DFT results

crystal & space group & case & functional & remark & result & measured \\
\hline
scheelite-type YVO4 & I4_1/a & under uniaxial strain of -4.5% in the [001] direction & DD-RSH-CAM & - & calculated band gap 5.7 eV & unstrained YVO4 (I41/amd): band gap 3.78 eV (optical absorption) \\
LaNb2Ru3 & P4/mmm & +2.4% biaxial strain in the (100) plane, other dimensions held & HSE06 & - & lowest optical phonon at the zone centre (negative if imaginary) 57.65 cm⁻¹ & - \\
KPt2S3 & R-3m & hole carriers & HSE06 + SOC & - & Seebeck coefficient at 900 K (doping 1e+18 per cm³) 774 μV/K; Seebeck coefficient at 900 K (doping 1e+19 per cm³) 575 μV/K; Seebeck coefficient at 900 K (doping 1e+20 per cm³) 377 μV/K; Seebeck coefficient at 900 K (doping 1e+21 per cm³) 179 μV/K & - \\
CaAg2SiSe4 & I222 & - & r2SCAN+rVV10 and r2SCAN & - & elastic constant (C44) 10.8 GPa; elastic constant (C55) 13.1 GPa; elastic constant (C66) 12.4 GPa & - \\
Er (10-11) contact on AgGaSe2 (101) & - & - & r2SCAN+rVV10 with HSE06 band edges & this method failed a lab check: a barrier's change between two metals on one substrate; 4f levels left out & electron barrier 0.03 eV; hole barrier 1.36 eV & - \\
ordered Cd0.25Zn0.75Pt & I4/mmm & - & LDA & - & density of states within about 0.2 eV of the Fermi level 0.228 states/eV per atom & - \\
Hg2Pb3S3Se2 & Imm2 & - & r2SCAN & - & volume 26 Å³ per atom & - \\
Pb2OBrF & Cmme & - & HSE06 & - & calculated band gap 3.2 eV & - \\